Computed values

When SrRh2Zn2B in P4/mmm, #123 is calculated with r²SCAN, the magnitude of C_Q(B) is 1.71 MHz and the highest B NQR frequency is 0.855 MHz. When ScCu2Ga on a Ga2AsP (001) substrate is calculated with r²SCAN, the interface energy E_int is 0.32 J/m2. When Y2NiSn6 in Cmmm, #65 is calculated with r²SCAN, the EFG V_zz (Y) is -0.89 ×10²¹ V/m², the η of the EFG at Y is 0.52, the EFG V_zz (Ni) is -2.47 ×10²¹ V/m², the η of the EFG at Ni is 0.09, the magnitude of C_Q(Ni) is 9.69 MHz and the highest Ni NQR frequency is 4.85 MHz. We ran r²SCAN on SnSiGe2 in Pmm2 (-1.6% uniaxial strain along [100]) and found that its volume per atom is 25 Å3/atom. In experiments on the interface of GaAs with Ga2O3, the valence band offset is 2.6 eV (GaAs's edge is the higher, MBE film, internal photoemission) and the conduction band offset is 0.8 eV (Ga2O3's edge is the higher, film, oxide grown by MBE, internal photoemission). When the monoclinic Ga2O3 (100)/cubic GaAs (110) interface is calculated with r2SCAN+rVV10 with dielectric-dependent hybrid r2SCAN band edges (remark: this method missed its lab check), the E_v(Ga2O3) - E_v(GaAs) is -3.26 eV and the E_c(Ga2O3) - E_c(GaAs) is 0.87 eV. Experimentally, SrCu2GeS4 (P32) has a volume of 20.81 Å³/atom (diffraction). When SrCu2GeS4 in I-42m, #121 is calculated with TM, the volume per atom is 20 Å3/atom. When ZrNi3 in R-3m, #166 is calculated with r²SCAN, the DOS at the Fermi level is 0.29 per eV per atom. When Ca6Sn2Ge in P-62m, #189 is calculated with r2SCAN shifted to the HSE06 gap, the RI at 589 nm (polarization ⊥ c) is 4.36 and the refractive index for 589 nm light polarised parallel to the c-axis is 4.09. We ran r²SCAN on Li4Ta3NbO12 in R3, #146 (remark: signs depend on the cell's orientation) and found that its e11 is 0.03 C m⁻², its e14 is 0.04 C m⁻², its e15 is -3.31 C m⁻², its e22 is 2.33 C m⁻², its e31 is -0.17 C m⁻² and its e33 is -1.77 C m⁻². When AgInHfS4 in Imma, #74 is calculated with r²SCAN, the ⟨q_Bader⟩(Ag) is 0.49 e, the ⟨q_Bader⟩(In) is 1.46 e, the ⟨q_Bader⟩(Hf) is 2.29 e and the ⟨q_Bader⟩(S) is -1.06 e. When C6H5Cl2N in P21/c, #14 is calculated with HSE, the calculated smallest direct gap is 4.54 eV and the bandgap calculated with spin–orbit coupling (SOC) is 4.46 eV. When LaRhSi2 in Cmcm, #63 (-1% [010] uniaxial strain) is calculated with r2SCAN-L, the N(E) within ~0.2 eV of E_F is 0.541 states/eV per atom.